IrPTe (#61) | r²SCAN | electronic permittivity: 17.4 | ionic permittivity: 4.20 | refractive index: 4.17 | birefringence: 0.460 | reflectance below the gap: 0.376 | electronic polarisability: 11.5 Å³ per formula unit
Mg3ZnO4 (Cmmm) | r²SCAN | electronic permittivity: 3.35 | ionic permittivity: 8.98 | refractive index: 1.83 | birefringence: 0.006 | reflectance below the gap: 0.086 | electronic polarisability: 7.89 Å³ per formula unit
MgZn2Ti3O8 (#12) | r2SCAN+U and HSE06 | electronic permittivity: 5.28 | ionic permittivity: 23.3 | refractive index: 2.30 | birefringence: 0.588 | reflectance below the gap: 0.155 | electronic polarisability: 21.4 Å³ per formula unit
PbCuAsS3 (Pmn21), on the r2SCAN+D4 structure | r²SCAN | electronic permittivity: 8.59
CaPo (Fm-3m) | HSE06 | electronic permittivity: 6.73 | refractive index: 2.59 | birefringence: 0.000 | reflectance below the gap: 0.197 | electronic polarisability: 10.8 Å³ per formula unit
NbS2F2 (#2) | HSE06 | electronic permittivity: 4.25 | refractive index: 2.06 | birefringence: 0.160 | reflectance below the gap: 0.120 | electronic polarisability: 10.3 Å³ per formula unit
FeAlO(PO4) (#14) | HSE06 | electronic permittivity: 2.57 | refractive index: 1.60 | birefringence: 0.030 | reflectance below the gap: 0.054 | electronic polarisability: 8.41 Å³ per formula unit
RbO3 (P21/c) | r2SCAN and HSE06 | electronic permittivity: 2.33 | ionic permittivity: 2.94 | refractive index: 1.53 | birefringence: 0.242 | reflectance below the gap: 0.043 | electronic polarisability: 5.19 Å³ per formula unit
rock-salt barium monoselenide, geometry optimized at the r²SCAN+rVV10 level | r2SCAN with spin-orbit coupling, by independent particles and with the shift to HSE06's gap | electronic permittivity: 4.76 [measured: electronic permittivity = 4.9 (rock-salt)]
lithium gallium nitride (#206) | HSE06 | electronic permittivity: 4.58 | refractive index: 2.14 | birefringence: 0.000 | reflectance below the gap: 0.132 | electronic polarisability: 7.09 Å³ per formula unit
magnesium monosulfide (#160) | HSE06 | electronic permittivity: 3.73 | refractive index: 1.93 | birefringence: 0.010 | reflectance below the gap: 0.101 | electronic polarisability: 5.16 Å³ per formula unit [measured: MgS (Fm-3m): refractive index = 2.271 (at 589 nm, 298 K); MgS (rock-salt, Fm-3m): electronic permittivity = 5.11]
Tl2PbHfS4 (#15) | r2SCAN and r2SCAN+rVV10 | electronic permittivity: 9.01 | ionic permittivity: 24.5 | refractive index: 3.00 | birefringence: 0.092 | reflectance below the gap: 0.250 | electronic polarisability: 35.1 Å³ per formula unit
vuagnatite (CaAlSiO4(OH)) | r²SCAN | electronic permittivity: 2.99 | ionic permittivity: 5.76 | refractive index: 1.73 | birefringence: 0.022 | reflectance below the gap: 0.072 | electronic polarisability: 8.14 Å³ per formula unit
cubic strontium titanium oxide | r²SCAN | electronic permittivity: 5.63 [measured: electronic permittivity = 5.2 (perovskite)]
BaCaZnS3 (#63) | HSE06 | electronic permittivity: 4.65 | refractive index: 2.16 | birefringence: 0.066 | reflectance below the gap: 0.134 | electronic polarisability: 19.4 Å³ per formula unit
MnBr2Cl2 (#15) | r2SCAN+U+rVV10 shifted to the HSE06 gap | electronic permittivity: 24.1 | birefringence at long wavelengths: 6.269 | birefringence at 589 nm: 2.534 | onset of direct absorption at 1 per μm: 0.99 eV | calculated onset above band gap: 0.03 eV
SrBiO3 (#148) | r²SCAN | electronic permittivity: 6.82 | ionic permittivity: 34.9 | refractive index: 2.61 | birefringence: 0.173 | reflectance below the gap: 0.199 | electronic polarisability: 12.3 Å³ per formula unit
La3CoO6 (#36) | HSE06 | electronic permittivity: 4.14 | refractive index: 2.04 | birefringence: 0.097 | reflectance below the gap: 0.116 | electronic polarisability: 19.3 Å³ per formula unit
KSbF4 (#59) | HSE06 | electronic permittivity: 2.31 | refractive index: 1.52 | birefringence: 0.013 | reflectance below the gap: 0.043 | electronic polarisability: 7.68 Å³ per formula unit
CdBeS2 (Pmc21) | HSE06 | electronic permittivity: 5.15 | refractive index: 2.27 | birefringence: 0.077 | reflectance below the gap: 0.151 | electronic polarisability: 10.7 Å³ per formula unit
lithium hydrazinium tetrafluoroberyllate (#33) | HSE06 | electronic permittivity: 1.98 | refractive index: 1.41 | birefringence: 0.011 | reflectance below the gap: 0.028 | electronic polarisability: 6.38 Å³ per formula unit [measured: refractive index = 1.4101 (single crystal, at 468 nm, middle principal value)]
LaCuO3 (#57) | r²SCAN | electronic permittivity: 6.15 | ionic permittivity: 7.73 | refractive index: 2.48 | birefringence: 0.632 | reflectance below the gap: 0.181 | electronic polarisability: 10.5 Å³ per formula unit
Ca2Hf7O16 (#148) | HSE06 | electronic permittivity: 3.98 | refractive index: 2.00 | birefringence: 0.017 | reflectance below the gap: 0.110 | electronic polarisability: 36.3 Å³ per formula unit
3C-gallium monophosphide | HSE06 | electronic permittivity: 8.88 | refractive index: 2.98 | birefringence: 0.000 | reflectance below the gap: 0.247 | electronic polarisability: 7.00 Å³ per formula unit [measured: electronic permittivity = 8.9 (far-infrared ellipsometry), refractive index = 3.31 (typical value)]